Computed values

1. tetra-auricupride (AuCu), under 3 GPa pressure: DFT-PBEsol (remark: without LO-TO splitting) maximum zone-center phonon frequency (no LO-TO splitting) 213 cm^-1
2. KBrF6 (space group F-43m): PBEsol, harmonic softest optical mode frequency at q = 0 in GGA-PBEsol (negative if unstable) -23 cm^-1, ω_max(Γ) (PBEsol, no NAC) 555 cm^-1, minimum phonon wavenumber over wave vectors that double the unit cell (DFT-PBEsol, negative when imaginary) -20 cm^-1, most negative imaginary-mode wavenumber calculated with the PBEsol functional (0 if none) -23 cm^-1, maximum phonon frequency (PBEsol) 601 cm^-1; vs measured: KBrF6 (R-3): highest zone-centre phonon 566 cm⁻¹ (powder, Raman spectroscopy at room temperature)